First-principles data

Within r²SCAN, EuTiN<sub>2</sub> (R-3m) is found to have a modulus of rigidity (G) of 128 GPa and a Young's modulus E of 314 GPa.
lithium beryllium silicate (Pmn2<sub>1</sub>) was studied in r²SCAN, where its modulus of rigidity (G) equals 65.8 GPa and its Young's modulus E equals 167 GPa.
Within PBE, TaAl<sub>2</sub>B<sub>6</sub> (P6/mmm) (spin-restricted) is found to have a modulus of rigidity (G) of 146 GPa and a Young's modulus E of 355 GPa.
fluorite-type rhodium dihydride was studied in r²SCAN, where its modulus of rigidity (G) equals 38 GPa and its Young's modulus E equals 107 GPa.
WC-type niobium nitride (P-6m2) was studied in r²SCAN, where its modulus of rigidity (G) equals 226 GPa and its Young's modulus E equals 553 GPa. In the lab, NbN (hexagonal epsilon, P63/mmc) shows a shear modulus of 201 GPa (ceramic, 300 K, ultrasonic measurements). In the lab, NbN (ε, hexagonal, P63/mmc) shows a Young's modulus of 480 GPa.
LiGaH4 (I-4) was studied in r²SCAN, where its modulus of rigidity (G) equals 2.5 GPa and its Young's modulus E equals 7 GPa.
KInTe<sub>2</sub> (I4/mcm) was studied in r²SCAN+rVV10, where its modulus of rigidity (G) equals 14 GPa and its Young's modulus E equals 35 GPa.
Within r²SCAN, Sc<sub>6</sub>ZnAlO<sub>2</sub> (Fm-3m) is found to have a modulus of rigidity (G) of 81 GPa and a Young's modulus E of 195 GPa.
Within r²SCAN, Zr3Be5Zn (P-6m2) is found to have a modulus of rigidity (G) of 89 GPa and a Young's modulus E of 215 GPa.
LaRh<sub>2</sub>Cu<sub>3</sub> (P6/mmm) was studied in r²SCAN, where its modulus of rigidity (G) equals 37 GPa and its Young's modulus E equals 102 GPa.
zinc silicon nitride (I-42d) was studied in PBE, where its modulus of rigidity (G) equals 118 GPa and its Young's modulus E equals 294 GPa.
Within r²SCAN, ScPdAs (P-62m) is found to have a modulus of rigidity (G) of 56 GPa.
CsCl-type osmium monosilicide was studied in PBE, where its modulus of rigidity (G) equals 125.2 GPa and its Young's modulus E equals 328 GPa.
ordered Li<sub>2</sub>Cd<sub>3</sub>Se<sub>2.5</sub>S<sub>1.5</sub> (P-4m2) was studied in r²SCAN, where its modulus of rigidity (G) equals 19 GPa and its Young's modulus E equals 50 GPa.
Within r²SCAN, Mo<sub>3</sub>ZnGa<sub>2</sub>B<sub>3</sub> (Cmcm) is found to have a modulus of rigidity (G) of 127.5 GPa and a Young's modulus E of 321 GPa.
Pb<sub>2</sub>BrClF<sub>2</sub> (P4/nmm) (spin-restricted) was studied in r²SCAN, where its modulus of rigidity (G) equals 18 GPa and its Young's modulus E equals 48 GPa.
Within r²SCAN+U, Ac2TiMoO6 (P21/c) is found to have a modulus of rigidity (G) of 48 GPa and a Young's modulus E of 130 GPa.
Al<sub>2</sub>SiCN<sub>2</sub> (Cmc2<sub>1</sub>) was studied in r²SCAN, where its modulus of rigidity (G) equals 148 GPa and its Young's modulus E equals 360 GPa.
fluorite-type copper dialuminide (Fm-3m) was studied in PBE, where its modulus of rigidity (G) equals 54 GPa and its Young's modulus E equals 137 GPa. As measured, CuAl2 (I4/mcm) has a shear modulus of 41.4 GPa (4.2 K, ultrasonic pulse-echo) and a Young's modulus of 103 GPa.
Within r²SCAN, rubidium hexafluorozirconate (Fm-3m) is found to have a modulus of rigidity (G) of 6 GPa and a Young's modulus E of 16 GPa.
Sillén X1 phase BaBiO<sub>2</sub>Br was studied in r²SCAN+rVV10, where its modulus of rigidity (G) equals 23 GPa and its Young's modulus E equals 58 GPa.
calcium molybdate (P4/nbm) was studied in r²SCAN, where its modulus of rigidity (G) equals 40 GPa and its Young's modulus E equals 103 GPa. Measurements on CaMoO4 (I41/a) find a Young's modulus of 103 GPa. Measurements on CaMoO4 (powellite, I41/a) find a shear modulus of 39.9 GPa (single crystal, 298 K, isotropic average).
Sr2AuBi (Fm-3m) was studied in r²SCAN+rVV10, where its modulus of rigidity (G) equals 23 GPa and its Young's modulus E equals 59 GPa.
Tm2PdPt5B2 (P4mm) was studied in PBE, where its modulus of rigidity (G) equals 35.3 GPa and its Young's modulus E equals 99 GPa.
MnRhPtZn (F-43m) was studied in r²SCAN, where its modulus of rigidity (G) equals 68.9 GPa and its Young's modulus E equals 184 GPa.
IrPt<sub>3</sub>Zn<sub>4</sub> (I4/mmm) was studied in r²SCAN, where its modulus of rigidity (G) equals 58.5 GPa and its Young's modulus E equals 160 GPa.
Within PBE, B2 GdCu is found to have a modulus of rigidity (G) of 32 GPa and a Young's modulus E of 83 GPa.
Within r²SCAN, purple plague (AuAl<sub>2</sub>) (Fm-3m) is found to have a modulus of rigidity (G) of 43 GPa and a Young's modulus E of 114 GPa.
Within r²SCAN, lithium stannate (C2/m) is found to have a modulus of rigidity (G) of 58 GPa and a Young's modulus E of 145 GPa.
Re2MnB3 (Cmcm) (no spin) was studied in PBE, where its modulus of rigidity (G) equals 136 GPa and its Young's modulus E equals 361 GPa.
ordered Rb<sub>0.875</sub>Li<sub>0.125</sub>C<sub>6</sub>Cl (Pm) was studied in r²SCAN+rVV10, where its modulus of rigidity (G) equals 55 GPa and its Young's modulus E equals 136 GPa.
Within r²SCAN+U, TiVF<sub>6</sub> (P-1) is found to have a modulus of rigidity (G) of 30.1 GPa and a Young's modulus E of 57.4 GPa.